Compound  Symmetry  Case  Method  Remark  Result  experimental value
NiFeO(PO₄)  No. 62  T/K = 600  r²SCAN+U  -  median free path (heat carriers) 15 nm; median speed (heat carriers) 3.4 km/s; median lifetime (heat carriers) 3.8 ps  -
Mg3Te2Se  Cc  electrons  HSE06 with spin–orbit coupling  -  Seebeck coefficient at 600 K (doping 1e+18 per cm³) -378 μV/K; Seebeck coefficient at 600 K (doping 1e+19 per cm³) -195 μV/K; Seebeck coefficient at 600 K (doping 1e+20 per cm³) -102 μV/K  -
GaSBr  No. 31  -  r²SCAN+D3(BJ)  doubtful  hole mass (harmonic mean over directions) 1.218 m_e  -
LiTlSe  No. 129  -  MPB, on r²SCAN+rVV10 with the gap of HSE06  -  least pitch of two waveguides at 1550 nm 1265 nm  -
Zr6C2O3N  C2/m  (131) surface, ending in Zr6C2O3N over Zr6C2O3N  DFT-r2SCAN  -  outer atoms move out from slab middle (O) 0.01 Å; outer atoms move out from slab middle (C) 0.13 Å; outer atoms move out from slab middle (N) 0.07 Å  -
Mg3Cu2Ga9  Immm  -  DFT-r2SCAN  -  colour CIELAB (L*) 87; colour CIELAB (a*) 0.00; colour CIELAB (b*) -3; colour CIELAB (C*) 3  -
PrLuO3  Pnma  at 300 K  DFT-r2SCAN  -  frequency below which heat is carried in 100 nm grains (50%) 62 cm-1; frequency below which heat is carried in 100 nm grains (90%) 310 cm-1  -
AcPa₂NpO₈  No. 119  -  DFT-r2SCAN  -  electron density of states mass 3.3 m_e; effective density of conduction states at 300 K 1.5e+20 per cm³; distance to the next conduction band of its spin 0.05 eV; hole mass 6.3 m_e; hole density of states mass 8.4 m_e; effective density of valence states at 300 K 6.1e+20 per cm³  -
La₂NiGaO₆  No. 14  -  r²SCAN+U  -  hole mass (at 11° from the normal to the ab plane) 0.52 m_e; hole mass (at 11° from a) 1.8 m_e; hole mass (along b) 2.2 m_e  -
MoNi₄Pt₄  No. 139  -  DFT-r2SCAN  -  magnetisation 0.26 T; spin polarisation at Fermi level -30 %  -
AgHfF₅  No. 71  positive charge carriers (holes)  r²SCAN with spin–orbit coupling  -  highest power factor over relaxation time (300 K) 23 ×10¹⁰ W/(m K² s); highest power factor over relaxation time (600 K) 26 ×10¹⁰ W/(m K² s); highest power factor over relaxation time (900 K) 22 ×10¹⁰ W/(m K² s)  -
Cu₂SiTe₂Se  No. 36  -  DFT-r2SCAN  -  elastic constant (C44) 20.0 GPa; elastic constant (C55) 25.0 GPa; elastic constant (C66) 29.8 GPa  -
tetraberyllium boride  No. 129  -  r²SCAN+D4  -  formation energy 0.0 eV/atom  formation enthalpy = -18.8 kcal/mol (298 K)
MgAuGa₂  No. 63  -  DFT-r2SCAN  -  wavelength (dip in reflectance) 600 nm; reflectance (dip in reflectance) 61 %  -
Ta₆VCrMn₈  No. 139  -  SCAN+rVV10  -  density of states within about 0.4 eV of the Fermi level 0.489 states/eV per atom  -
LiAgIn₂SeS₃  No. 1  -  DFT-HSE06  -  formation energy -0.8 eV/atom  -
LaV₂Ir₂  No. 139  -  DFT-r2SCAN  -  states at Fermi level with spin-orbit coupling 0.62 per eV per atom; cohesive energy with spin-orbit coupling 5.78 eV/atom  -
NaLiNb₂S₄  No. 164  -  DFT-r2SCAN  -  hole mass (harmonic mean over directions) 0.604 m_e; shear modulus (Hill average) 58.23 GPa; Young's modulus (Hill average) 142.4 GPa; elastic constant C11 189.6 GPa; elastic constant C12 54.68 GPa  -
PbSb₂Te₄  No. 166  -  vdW-DF3-opt2  -  theoretical band gap 0.1 eV  -
molybdenum tetrabromide  No. 12  -0.8% axial strain in the [001] direction  DFT (LDA)  -  net magnetic moment 0.0 μB/atom  -
monoclinic Sr₂ScSbO₆  -  (001)-oriented surface, outermost layer 2 O, subsurface ScSb, from the bulk band edges  DFT-HSE06  -  surface electron affinity 1.1 eV  -
Ca3LaTe4  Cmmm  -  r²SCAN+rVV10  -  formation energy -1.9 eV/atom  -
Ta₇NbC₄  No. 156  chlorine dopant on a carbon site (site 4 of 4), 1/16 substitution  DFT-PBEsol  -  theoretical gap between filled and empty levels 0.000 eV  -
Cs₂YbCl₄  No. 139  +1.5% (001) biaxial strain  DFT-PBEsol  -  energy relative to the unstrained cell 2.181 meV/atom; mean in-plane stress, positive in tension 0.741 GPa  -
C₁₆H₈F₄N₂S₂  No. 14  oxygen dopant on a fluorine site, 4e (0.17, 0.05, 0.11), μ_i from equilibrium with the host's decomposition phases  r²SCAN+rVV10 with HSE06 band edges  -  formation energy with Fermi level at valence band top (charge +1) 0.83 eV; formation energy with Fermi level at valence band top (charge 0) 0.81 eV; formation energy with Fermi level at valence band top (charge -1) 2.64 eV  -
KLiAl₂Si₂  No. 99  -  SevenNet-0 (machine-learned potential)  -  lowest optical phonon at the zone centre (negative if imaginary) 48.15 cm⁻¹  -
BiInO₄  No. 13  -  DFT-r2SCAN  -  electron density of states mass 0.13 m_e; effective density of conduction states at 300 K 1.2e+18 per cm³; distance to the next conduction band 3.26 eV; hole mass 4.6 m_e; hole density of states mass 9.5 m_e; effective density of valence states at 300 K 7.4e+20 per cm³  -
AgGaTeSe  No. 9  (010)-oriented surface, outermost layer GaSe, subsurface AgTe  r²SCAN+rVV10  -  tensile surface stress averaged over directions 0.7 N/m  -
wurtzite-stannite Ag₂ZnSiS₄  -  electrons as charge carriers  r²SCAN with spin–orbit coupling  -  Seebeck coefficient at 600 K (doping 1e+18 per cm³) -398 μV/K; Seebeck coefficient at 600 K (doping 1e+19 per cm³) -209 μV/K; Seebeck coefficient at 600 K (doping 1e+20 per cm³) -70 μV/K  -
FeCoRuGe  No. 160  -  PBEsol+DMFT  -  largest lasting moment of a d shell in the paramagnet 2.652 μB; largest instantaneous moment of a d shell 2.834 μB  -
TiNbNi  No. 46  -  DFT-r2SCAN  -  colour CIELAB (L*) 82; colour CIELAB (a*) 2; colour CIELAB (b*) 5; colour CIELAB (C*) 5  -
gallium tantalate  No. 30  -  DFT-HSE06  -  theoretical least direct gap 5.27 eV; theoretical band gap with spin-orbit coupling 5.08 eV; theoretical least direct gap with spin-orbit coupling 5.25 eV  GaTaO4 (P2/c): band gap = 4.61 eV (powder, diffuse reflectance)